{"formula": "B19 TiPd", "sg": "Pmma", "xc": "rev-vdW-DF2", "cell parameter a [Å]": 4.561, "unit-cell edge length b [Å]": 2.776, "unit-cell edge length c [Å]": 4.865, "measured": "a = 4.55 Å (powder, X-ray diffraction, on the paper's own axes)"}
{"formula": "GaTa4Te8 (gallium tantalum telluride)", "sg": "No. 160", "xc": "DFT-r2SCAN", "remark": "the magnetic order is undecided", "net spin moment [μ_B/atom]": 0.08}
{"formula": "Y4SbAsTe2", "sg": "P2/m", "xc": "r²SCAN+rVV10", "centre of gravity of the occupied Te 5p states with respect to the Fermi energy [eV]": -4.24}
{"formula": "Y3Al3Cr2O12 (yttrium aluminum chromium oxide)", "sg": "No. 230", "xc": "r²SCAN+U", "distance to the convex hull [meV per atom]": 0.0, "crystal density [g/cm³]": 4.78}
{"formula": "Cd2GeSiAs4", "sg": "I-4", "case": "P on Si's site, in the growth that favours it most", "xc": "r²SCAN+rVV10 with HSE06 band edges", "defect formation energy E^f for a mid-gap Fermi level [eV]": 0.92}
{"formula": "Rb2Ba2IrO6 (rubidium barium iridium oxide)", "sg": "No. 12", "xc": "r²SCAN shifted to the HSE06 gap", "calculated absorption onset relative to the band gap [eV]": 0.10, "direct absorption onset at α = 10 μm⁻¹ [eV]": 2.43, "absorption coefficient at 589 nm from direct transitions [per μm]": 0.00, "photovoltaic efficiency limit of a 0.5 μm film from direct optical transitions [%]": 11.5}
{"formula": "Ba3CaRhO6 (barium calcium rhodium oxide)", "sg": "No. 167", "xc": "DFT-r2SCAN", "Rh atomic magnetic moment μ(Rh) [μ_B]": 0.54}
{"formula": "intermetallic Ba5Bi3", "sg": "No. 193", "case": "non-spin-polarized", "xc": "r²SCAN+rVV10", "formation enthalpy [eV per atom]": -1.13}
{"formula": "BaCuV2O7 (barium copper vanadium oxide)", "sg": "No. 62", "case": "(100) facet, Ba-terminated, with 2 O beneath", "xc": "DFT-r2SCAN", "outward relaxation of surface Ba atoms relative to the slab center [Å]": -0.33}
{"formula": "U3ScSb5 (uranium scandium antimonide)", "sg": "No. 193", "xc": "r²SCAN+rVV10", "L* (CIELAB colour)": 77, "CIELAB a*": -1, "CIE b*": 3, "chroma C*": 3}
{"formula": "Fe4Pd15Te (iron palladium telluride)", "sg": "No. 123", "xc": "DFT-r2SCAN", "magnitude of the Fe spin magnetic moment with spin-orbit coupling [μ_B]": 3.57, "net spin moment with SOC [μB per formula unit]": 17.87}
{"formula": "Pca21 Bi2MoO6(110) on Pm-3m CsPbCl3(100)", "xc": "r²SCAN+rVV10", "W_sep [J/m²]": 0.43, "shortest interfacial contact distance [Å]": 2.48, "interface dipole [eV]": 0.62}
{"formula": "sapphire (aluminum(III) oxide)", "case": "(N_O–Zn_Al) defect complex", "xc": "DFT-HSE06", "remark": "N_O–Zn_Al(+4) may not be converged; shallow levels aren't counted", "highest stable charge state [e]": 4}
{"formula": "intermetallic Ba2PtBi6", "sg": "No. 164", "xc": "r²SCAN+rVV10", "volume-normalised absorption cross-section of a small spherical particle in water over 400–700 nm [μm²/μm³]": 18, "volume-normalised absorption cross-section of a small spherical particle in water over 700–1350 nm [μm²/μm³]": 4.1}
{"formula": "YCuW2O8 (yttrium copper tungsten oxide)", "sg": "No. 13", "xc": "DFT-r2SCAN", "bulk modulus of elasticity [GPa]": 88.3}
{"formula": "Ga4SnAs2Se", "sg": "No. 121", "xc": "DFT-PBEsol", "volume per atom [Å³/atom]": 24.6}
{"formula": "IrAl2", "sg": "Immm", "xc": "DFT (LDA)", "density of states within about 0.2 eV of the Fermi energy [states/eV per atom]": 0.179, "average vF [10⁵ m/s]": 7.871}
{"formula": "ordered Cs0.5Li0.5Cl", "sg": "No. 129", "xc": "r²SCAN0", "volume per atom [Å³/atom]": 28.3}
{"formula": "intermetallic Cu3Sn", "sg": "No. 139", "xc": "DFT-r2SCAN", "absorptive part of the interband relative permittivity at 0.5 eV": 56, "absorptive part of the interband relative permittivity at 0.75 eV": 34, "absorptive part of the interband relative permittivity at 1 eV": 33, "absorptive part of the interband relative permittivity at 1.25 eV": 27, "absorptive part of the interband relative permittivity at 1.5 eV": 15, "absorptive part of the interband relative permittivity at 2 eV": 11}
{"formula": "SrGe2O5", "sg": "P212121", "xc": "r²SCAN+U", "volume per atom [Å³/atom]": 11.5}
{"formula": "ilmenite-type CuVO3", "sg": "No. 148", "case": "O_i defect, at the chemical potential limit most favorable to the defect", "xc": "r²SCAN with HSE06 band edges", "defect formation energy E^f for a mid-gap Fermi level [eV]": 3.42}
{"formula": "zinc-blende GaP", "sg": "F-43m", "case": "Cd on Ga's site", "xc": "DFT-HSE06", "remark": "shallow levels aren't counted", "charge state with the lowest formation energy at every EF in the gap [e]": -1}
{"formula": "NaAg2TlSe2 (sodium silver thallium selenide)", "sg": "No. 164", "xc": "PET-OMat-S (machine-learned potential)", "bulk modulus B0 [GPa]": 31}
{"formula": "intermetallic Au3SnBi2", "sg": "No. 63", "xc": "r²SCAN+rVV10", "density of states at the Fermi energy [per eV per atom]": 0.39}